GGA-PBEsol predicts that BeZn3S4 in R3m (+2.4% uniaxial strain along [1-100]) (remark: without LO-TO splitting) has a highest optical phonon frequency at Γ of 591 1/cm. In experiments on Mg2TiO4 (alloy, Fd-3m), the highest zone-centre phonon is 728 cm⁻¹ (Raman spectroscopy). GGA-PBEsol predicts that Mg2TiO4 in Pbam (remark: without LO-TO splitting) has a highest optical phonon frequency at Γ of 710 1/cm. optB86b-vdW gives gold(I) iodide (AuI) in Cmme (remark: without LO-TO splitting) a highest optical phonon frequency at Γ of 193 1/cm. When Fe(IO3)3 (P63) is measured, the highest zone-centre phonon is 831 cm⁻¹ (Raman spectroscopy at ambient conditions). r2SCAN meta-GGA predicts that iron(III) iodate (Fe(IO$_3$)$_3$) in P6$_3$ (remark: without LO-TO splitting) has a highest optical phonon frequency at Γ of 828 1/cm. PET-MAD-S 1.6+D3(BJ) (machine-learned potential) predicts that B$_4$PAsSb$_2$ in Amm2 (remark: without LO-TO splitting) has a highest optical phonon frequency at Γ of 730 1/cm. r2SCAN meta-GGA predicts that strontium zinc oxide (SrZnO$_2$) in R-3m (at 12 gigapascals) (remark: without LO-TO splitting) has a highest optical phonon frequency at Γ of 843 1/cm. HSE06 hybrid DFT gives kotulskite (palladium monotelluride) (+1% biaxial (0001) strain at constant perpendicular cell length) (remark: without LO-TO splitting) a highest optical phonon frequency at Γ of 178 1/cm. PET-OMAD-S (machine-learned potential) gives ordered SrZn$_2$In$_{0.5}$Ga$_{0.5}$Ge in Amm2 (with the lattice vectors of Sr$_2$Zn$_4$AlGaGe$_2$) (remark: without LO-TO splitting) a highest optical phonon frequency at Γ of 243 1/cm. PET-OMAD-S (machine-learned potential) gives CrB-type VB in Cmcm (+1.2% biaxial strain in the (100) plane) (remark: without LO-TO splitting) a highest optical phonon frequency at Γ of 753 1/cm. r²SCAN+rVV10 gives magnesium telluride (MgTe) in P4$_2$/mnm (remark: without LO-TO splitting) a highest optical phonon frequency at Γ of 279 1/cm. PET-MAD-S 1.6 (machine-learned potential) gives ordered LiIn$_{0.5}$Al$_{0.5}$Se$_{0.5}$S$_{1.5}$ in P1 (biaxially strained by +0.8% in the (001) plane) (remark: without LO-TO splitting) a highest optical phonon frequency at Γ of 429 1/cm. optB86b-vdW predicts that NbRu2Al in Fm-3m (remark: without LO-TO splitting) has a highest optical phonon frequency at Γ of 302 1/cm.